With PBEsol, we obtain for tetragonal Sc$_{2}$GaAl$_{2}$N$_{5}$ in No. 119 a min. optical phonon freq. at Γ (imag. as negative) of 95.96 1/cm, a one-third of the trace of the high-frequency dielectric tensor of 5.995, a n$_{∞}$ (orientational average) of 2.449 and a linear birefringence (e-ray index minus o-ray index) of 0.034.
Calculations on K2H2P2O6·2H2O in P21/c with r2SCAN yield a c-axis hole effective mass of 3.2 mₑ and a hole effective mass along [010] of 17 mₑ.
With HSE06, we obtain for substitutional phosphorus on the oxygen site in tetragonal Ba$_{2}$OTe in No. 129 (1/8 substitution) a calculated largest energy gap near the Fermi level of 1.349 eV, a calculated E$_{gap}$ (HOMO-LUMO) of 1.349 eV, a total magnetization of the cell of 1 μ_B and a largest local magnetic moment (spin contribution) of 0.311 μ_B. Experiment gives undoped Ba2OTe (P4/nmm) an optical gap of 3.0 eV (approximate value).
With r2SCAN, we obtain for scheelite-type SrZnF$_{4}$ a total magnetic moment per atom of 0.0 μB/atom.
Calculations on hexagonal Ta$_{2}$Cr$_{2}$AlC$_{3}$ in No. 194 ((0001) in-plane biaxial strain of -1%) with r2SCAN yield a density of states N(E) averaged over approximately E$_{F}$ ± 0.4 eV of 0.234 states/eV per atom, a spin polarization near the Fermi level of 8.70 % and a largest local magnetic moment (spin contribution) of 1.684 μ_B.
Calculations on Rb3Pb2PuS6 in C2/m with r2SCAN+rVV10 yield an average Bader charge of Rb of 0.80 e, an average Bader charge of Pb of 1.07 e, an average Bader charge of Pu of 1.96 e and an average Bader charge of S of -1.08 e.
With r2SCAN + SOC, we obtain for CB electrons in cubic ZnIr$_{2}$S$_{4}$ in No. 227 (remark: The undoped crystal's own electrons and holes change the coefficient by 10 μV/K or more up to 10¹⁸ per cm³ at 900 K, and the second set's often at heavier doping and lower temperature too. Those values hang on the gap, and on giving electrons and holes the same relaxation time. r2SCAN usually makes a gap too narrow. HSE06 gives these bands a gap of 2.13 eV) a highest power factor normalised by the relaxation time at room temperature with a Seebeck coefficient of magnitude no less than 100 microvolts per K of 29 ×10¹⁰ W/(m K² s).
With r2SCAN with HSE06 band edges, we obtain for substitutional zirconium on the yttrium site in orthorhombic YAgSe$_{2}$ in No. 19 a transition level ε(+/0) measured from the VBM of 1.37 eV and a transition level ε(+/0) measured down from the CBM of 0.69 eV.
With PBEsol, we obtain for tetragonal Fe$_{2}$Co$_{4}$AlGe in No. 129 a formation energy per atom of -0.3 eV atom⁻¹.
With r2SCAN+rVV10, we obtain for Sr2CaSnN in P4/mmm a G of 35.2 GPa, an E of 85.8 GPa, a Poisson's ratio (μ) of 0.22, a mass density of 4.35 g/cm³, a hydrostatic bulk modulus of 50.4 GPa and an elastic anisotropy (universal index) of 0.20.
With r2SCAN, we obtain for rhombohedral Sc$_{8}$PTe$_{4}$S$_{3}$ in No. 166 a Fermi-level density of states g(E$_{F}$) in the presence of SOC of 0.36 per eV per atom.
With r2SCAN+U, we obtain for trigonal Sr$_{3}$Mn$_{2}$TiO$_{9}$ in No. 164 (at a temperature of 300 K) a third-order anharmonic force in classically sampled thermal configurations as a percent of the harmonic force of 14, a Γ$_{4ph}$ as a percentage of Γ$_{total}$ for heat-carrying phonons of 11 and a percentage contribution of tunneling to thermal conductivity of 12.
With r2SCAN, we obtain for cubic Laves phase SrPd$_{2}$ in No. 227 a mean Sr Bader volume of 17.8 Å^3 and a mean Pd Bader volume of 21.4 Å^3.
With r2SCAN+rVV10, we obtain for monoclinic AgCd$_{2}$GaSe$_{4}$ in No. 6 a density of electronic states at ε$_{F}$ of 0.056 per eV per atom.
With r2SCAN, we obtain for Sr2NiPt3Sn4 in P-4m2 an average Bader charge of Sr of 1.44 e, an average Bader charge of Ni of -0.36 e, an average Bader charge of Pt of -1.37 e and an average Bader charge of Sn of 0.40 e.
Calculations on trigonal NiPtCrO$_{6}$ in No. 163 with r2SCAN+U yield a G of 73.7 GPa, an E of 193 GPa, a Poisson's ratio (μ) of 0.31, a mass density of 7.34 g/cm³, a hydrostatic bulk modulus of 163 GPa and an elastic anisotropy (universal index) of 0.58.
With r2SCAN, we obtain for tetragonal La$_{3}$MgAl$_{2}$ in No. 123 a total magnetic moment per atom of 0.0 μB/atom.
Calculations on tetragonal ZrCuSiAs in No. 129 with optB86b-vdW yield a mass density of 6.65 g/cm³, a decomposition energy ΔE$_{d}$ (compound minus competing phases) of -13 meV atom⁻¹ and a total density of states (TDOS) at E$_{F}$ of 0.16 per eV per atom.
With HSE06, we obtain for monoclinic C$_{12}$H$_{22}$ClNO$_{4}$ in No. 4 a calculated smallest valence-to-conduction band separation at the same k-point of 6.33 eV and a calculated E$_{gap}$ with SO coupling of 6.30 eV.
Calculations on monoclinic CeBePuN$_{3}$ in No. 11 with r2SCAN yield a magnitude of the Ce spin magnetic moment with spin-orbit coupling of 0.64 μ_B, a magnitude of the Pu spin magnetic moment with spin-orbit coupling of 3.59 μ_B and a net μ$_{spin}$ (SOC) of 4.79 μB per formula unit.
Calculations on monoclinic C$_{6}$H$_{6}$AgBF$_{4}$N$_{4}$ in No. 7 with r2SCAN+rVV10 yield a formation energy relative to the convex hull of 224 meV atom⁻¹, a cohesive energy of 4.90 eV atom⁻¹ and a mass density of 2.38 g/cm³.
With r2SCAN, we obtain for tetragonal CaPd$_{2}$PtB in No. 123 a magnitude of the Pd quadrupole coupling constant of 94.6 MHz, a highest Pd NQR frequency of 26.2 MHz, a V$_{zz}$(B) of -0.68 ×10²¹ V/m², an asymmetry parameter η of the B EFG tensor of 0.00, a magnitude of the B quadrupole coupling constant of 0.669 MHz and a highest B NQR frequency of 0.335 MHz.
With PET-OMAD-S (machine-learned potential), we obtain for orthorhombic TiCuB in No. 63 a min. optical phonon freq. at Γ (imag. as negative) of 174.6 1/cm.
With r2SCAN, we obtain for LiRhPtGa in F-43m a density of electronic states at ε$_{F}$ of 0.27 per eV per atom.
Calculations on tetragonal Co$_{4}$Al$_{3}$Si in No. 123 with optPBE-vdW yield a density of states N(E) averaged over approximately E$_{F}$ ± 0.2 eV of 0.492 states/eV per atom, a spin polarization near the Fermi level of 28.73 %, a largest local magnetic moment (spin contribution) of 0.503 μ_B, a magnetocrystalline anisotropy energy (positive for an easy axis) of 0.000 meV atom⁻¹, a MCA energy density (+ easy axis, − easy plane) of -0.005 MJ/m³ and a local orbital moment on the most magnetic species of 0.008 μ_B.
With rev-vdW-DF2, we obtain for Bi2Te3 in C2/m a formation energy per atom of -0.2 eV atom⁻¹. Experiment gives Bi2Te3 (R-3m) a formation enthalpy of -79.21 kJ/mol, or -0.1642 eV/atom (powder, 298 K, EMF of concentration cells).
With r2SCAN, we obtain for hydrogen at an interstitial site in tetragonal Pd$_{3}$Al$_{2}$ in No. 139 a binding energy E$_{b}$ of one inserted H atom of -0.41 eV, a relaxation volume of one H interstitial of 3.8 Å^3 and a difference in total cell magnetic moment (with minus without one interstitial H atom) of 0.00 μ_B.
With PBEsol, we obtain for rhombohedral SrLa$_{2}$HfO$_{6}$ in No. 148 (remark: without LO-TO splitting) a highest phonon wavenumber at q = 0 (without LO–TO splitting) of 655 1/cm.
With r2SCAN, we obtain for tetragonal YRh$_{2}$Si$_{2}$ in No. 129 a 11 component of the elastic stiffness tensor in Voigt notation of 246 GPa, a 12 component of the elastic stiffness tensor in Voigt notation of 125 GPa, a 13 component of the elastic stiffness tensor in Voigt notation of 133 GPa, a 33 component of the elastic stiffness tensor in Voigt notation of 242 GPa, a 44 component of the elastic stiffness tensor in Voigt notation of 58.8 GPa and a 66 component of the elastic stiffness tensor in Voigt notation of 64.3 GPa.
Calculations on tetragonal Ti$_{4}$IrRh in No. 123 with HISS (remark: without LO-TO splitting) yield a highest phonon wavenumber at q = 0 (without LO–TO splitting) of 401 1/cm.
Calculations on SrCu2As2 in I4/mmm with r2SCAN yield a magnitude of the Cu quadrupole coupling constant of 0.672 MHz, a highest Cu NQR frequency of 0.336 MHz, a V$_{zz}$(As) of 17.4 ×10²¹ V/m², an asymmetry parameter η of the As EFG tensor of 0.00, a magnitude of the As quadrupole coupling constant of 131 MHz and a highest As NQR frequency of 65.5 MHz.
Calculations on monoclinic Bi$_{4}$Ti$_{3}$O$_{12}$ (at a temperature of 300 K) with r2SCAN yield an a-axis lattice thermal conductivity of a single 100 nm grain of 0.86 W/mK, a κ$_{L}$ ∥ b (within one 100 nm grain) of 1.4 W/mK and a c-axis κ$_{ph}$ within one 100 nm crystallite of 1.5 W/mK.